DFT results

At the BEEF-vdW level, cubic niobium carbide (uniaxially strained by +1.5% along [111]) shows a V/N of 11 A^3/atom. As measured, unstrained NbC (Fm-3m) has a volume of 11.16 Å³/atom (diffraction).
At the DFT-r2SCAN level, B1 S4 Se3 Y8 [No. 166] shows an average Bader volume of Y of 15.6 Å3, an average Bader volume of B of 25.7 Å3, an average Bader volume of Se of 30.6 Å3 and an average Bader volume of S of 28.1 Å3.
According to DFT-r2SCAN, Mn2 Rh1 Si1 [No. 216] has a mean net atomic charge of Mn from Bader analysis of 0.57 e, a mean net atomic charge of Rh from Bader analysis of -0.99 e and a mean net atomic charge of Si from Bader analysis of -0.14 e.
According to r2SCAN+U+rVV10, Cl6 K1 Ni1 Ru1 [No. 149] has an energy separation to the next valence band of the same spin of 0.01 eV.
At the r2SCAN+rVV10 level, Sb4 Te1 Y5 [No. 71] shows a DOS(EF) (with SOC) of 0.21 per eV per atom.
According to rVV10, C12H36Cl12O6S6Tc3 [No. 2] (remark: doubtful) has a hole effective mass mh* harmonically averaged over directions of 6.811 m₀.
According to r2SCAN+U, a neutral missing O atom (v_O) in Ni1 O7 P2 Zn1 [No. 14] (μ_O at the O-rich limit) has a formation energy E_f of 4.4 eV.
According to DFT-HSE06, B-tantalum pentoxide has a net magnetization of 0.0 μB per atom.
At the r2SCAN+rVV10 shifted to the HSE06 gap level, magnesium selenide [No. 176] shows an E_onset (direct absorption, α = 1/μm) of 3.96 eV, a calculated absorption onset energy minus bandgap of 0.08 eV, an E_onset (direct absorption, α = 10/μm) of 4.72 eV, a direct optical absorption coefficient α at λ = 589 nm of 0.00 per μm and an ideal solar conversion efficiency of a 0.5 micron thick PV cell without phonon-assisted absorption of 0.1 %.
At the DFT-r2SCAN level, NaAg5F8 [C2] shows a net magnetization of 0.0 μB per atom.
At the DFT-PBEsol level, Ag3 Bi2 Cu1 O6 [No. 7] shows a mass per unit volume of 8.529 g/cm^3, an average nearest-neighbor distance ⟨dNN⟩ of 2.076 Å, a unit cell dimension a of 5.969 Å, a unit-cell parameter b of 6.026 Å, a unit-cell parameter c of 11.08 Å and an interaxial angle β in the conventional cell of 118.3 degrees.
At the DFT-r2SCAN level, the (111) facet of Ru2 Si1 Ti1 [No. 225] (top layer Ti, then Ru, from the bulk band edges) shows a surface electron affinity χ of 2.7 eV.